Calculated properties

Mg2In2S5 [#160] by r2SCAN+rVV10 → exfoliation energy per unit area 62.9 meV/Å², exfoliation energy per atom 99 meV per atom, interlayer binding energy without relaxation of the isolated layer 84.2 meV/Å², monolayer density of states at the Fermi level 0.64 per eV per atom, vacuum potential jump across the isolated layer 3.57 eV
TiNiP [#194] by PET-OMat-S (machine-learned potential) → volume per atom 13.3 Å^3/atom
Ag6SiO4(SO4) [#141] by r2SCAN → rms atomic displacement of silver per Cartesian direction at 298 K 0.113 Å, rms atomic displacement of silicon per Cartesian direction at 298 K 0.085 Å, rms atomic displacement of sulfur per Cartesian direction at 298 K 0.091 Å, rms atomic displacement of oxygen per Cartesian direction at 298 K 0.117 Å
Ge6SSe3Te2 [#156], (0001)-plane biaxial strain: +3% by PET-MAD-S 1.6 (machine-learned potential) → volume per atom 25.0 Å^3/atom
Zr4ZnC2Sb [#187] by r2SCAN → mean Bader effective charge QB of Zr 1.63 e, mean Bader effective charge QB of Zn -1.08 e, mean Bader effective charge QB of C -2.20 e, mean Bader effective charge QB of Sb -1.03 e
BaSrMgCl6 [#163] by r2SCAN+rVV10 shifted to the HSE06 gap → long-wavelength index of refraction 1.65, electronic contribution to the dielectric constant 2.72, n at 589 nm 1.67, zero-frequency electronic birefringence Δn(0) 0.018, 589 nm birefringence 0.020, Abbe value 48
ZnZr6N4 [Cmcm] by r2SCAN → modulus of rigidity 110 GPa, E 277 GPa, Poisson's ratio σ 0.26, crystal density 7.07 g/cm³, B 194 GPa, universal anisotropic index 0.13
Al0.54Ti0.46O1.73 glass by r2SCAN+rVV10 (remark: a learned potential made the glass) → minimum thermal conductivity at 300 K (Cahill-Pohl model) 1.3 W/(m K), Cahill–Pohl κ_min(T → ∞) 1.7 W/(m K), longitudinal acoustic (LA) sound velocity vLA 7.38 km s⁻¹, shear wave speed 3.89 km s⁻¹
Sr2MgTeO6 (110) [#12] by r2SCAN → surface energy per unit area 1.36 J m-2
Ba2ZnGe2O7 [#113] by r2SCAN → phonon cut-off frequency ν_max 847 cm⁻¹, highest zone-center longitudinal optical phonon frequency 847 cm⁻¹, centroid of the phonon DOS 331 cm⁻¹, TD derived from the average phonon frequency 636 K, largest phonon band gap 164 cm⁻¹, zero-point energy 61.6 meV per atom
InSb-IV [#63], ε_[100] = +2.4%, uniaxial by PBEsol → volume per atom 27.6 Å^3/atom; vs expt.: unstrained InSb (F-43m): volume = 33.85 Å³/atom (diffraction)
Sr2CoPdIn4 [Amm2] by r2SCAN → PDOS(EF) of strontium 4d orbitals per eV per atom of Sr 0.34, PDOS(EF) of cobalt 3d orbitals per eV per atom of Co 0.69, PDOS(EF) of palladium 4d orbitals per eV per atom of Pd 0.12, PDOS(EF) of indium 5s orbitals per eV per atom of In 0.056, PDOS(EF) of indium 5p orbitals per eV per atom of In 0.38
Ru2AlSi [#123], Cu incorporated on the Ru sublattice, sublattice concentration 1/16 by HSE06 (remark: doubtful) → substitutional energy 1.15 eV
La2Ir3Sb4 (101) [#62], terminated by La over Ir by r2SCAN → work function 3.98 eV
SnAs2Te4 [#63] by r2SCAN+rVV10 → L* (CIELAB colour) 87, CIELAB a* 1, b* (CIELAB color) 0.00, CIELAB chroma C* 1
PbS [#194] by r2SCAN+rVV10 → average Bader volume of Pb 24.3 Å3, average Bader volume of S 28.7 Å3
Al0.52Si0.34Mg0.14O1.6 glass by r2SCAN with HSE06's shift (remark: a learned potential made the glass) → calculated optical band gap (Tauc) 5.806 eV, refractive index n at λ = 633 nm 1.602
Ge0.90625Si0.09375/Hg0.1875Zn0.8125S0.6875Se0.125Te0.1875 grown on GaAs(110) by HSE06 + SOC (remark: this method failed a lab check: barrier for electrons) → CBM of Hg0.1875Zn0.8125S0.6875Se0.125Te0.1875 relative to Ge0.90625Si0.09375 -0.227 eV
TiZnIn [#194] by r2SCAN → modulus of rigidity 59.3 GPa, E 148 GPa, Poisson's ratio σ 0.24, crystal density 7.15 g/cm³, B 95.5 GPa, universal anisotropic index 0.15
TaNiS3 [#11] by r2SCAN+rVV10 → free-carrier plasma energy without interband screening 2.32 eV, lowest bare plasma energy over all polarisations 1.49 eV, first (lowest) plasmon energy 21.08 eV, solar absorptance of an opaque sample 61 %, luminous transmittance of a 10 nm thick film 40 %, width of the energy range where the principal components of Re ε differ in sign 0.00 eV
ScRuPdAl [#216] by r2SCAN → plasma energy 2.77 eV, r.m.s. Fermi speed 4.90 ×10⁵ m/s, electrical resistivity times electron MFP 35.1 ×10⁻¹⁶ Ω m²
Hg2Zn3Se5 [#44] by PBEsol (remark: doubtful: the gap is so narrow that the bands may be inverted) → mh* (harmonic average over directions) 0.076 m₀
Sr3Ni6As4P2 [#71] by r2SCAN → Fermi-level density of states 0.60 per eV per atom
CH3NdO7S [#78] by r2SCAN+rVV10 → me* 6.60 m₀
HgFe2Br6Cl2 [#147] by r2SCAN+U+rVV10 shifted to the HSE06 gap → long-wavelength index of refraction 2.02, electronic contribution to the dielectric constant 4.09, n at 589 nm 2.19, zero-frequency electronic birefringence Δn(0) 0.008, 589 nm birefringence 0.012, energy at which direct absorption first reaches 1 per micrometre 2.75 eV
In3Te [#123] by r2SCAN+rVV10 → main component Vzz of the EFG tensor at Te 8.13 ×10²¹ V/m², tellurium electric field gradient (EFG) asymmetry parameter 0.00
Ca3Ni8Zn [#160] by r2SCAN → bulk modulus 112 GPa
Mg7NiO8 [#123] by r2SCAN+U → highest magnetic moment on any atom 1.66 μ_B, saturation magnetization 0.00 T, lowest energy among non-FM spin configurations, referenced to FM -94 meV per magnetic atom
PdS2 on PtS2 by r2SCAN+rVV10 with HSE06 band edges → CBM of PdS2 relative to PtS2 0.197 eV
tetragonal HfO2 by PET-MAD-S 1.6 (machine-learned potential) → volume per atom 11.1 Å^3/atom; vs expt.: HfO2 (P21/c): volume = 11.53 Å³/atom (diffraction)
Ni8Li3ZnGe4 [#139] by MACE-MPA-0 (machine-learned potential) → lowest zone-center optical phonon frequency (negative if imaginary) 49.79 cm⁻¹
LiCoO2(10-14)/CdTe(110) interface by r2SCAN+rVV10 with HSE06 band edges → VBM of LiCoO2 relative to CdTe -1.08 eV, CBM of LiCoO2 relative to CdTe 1.88 eV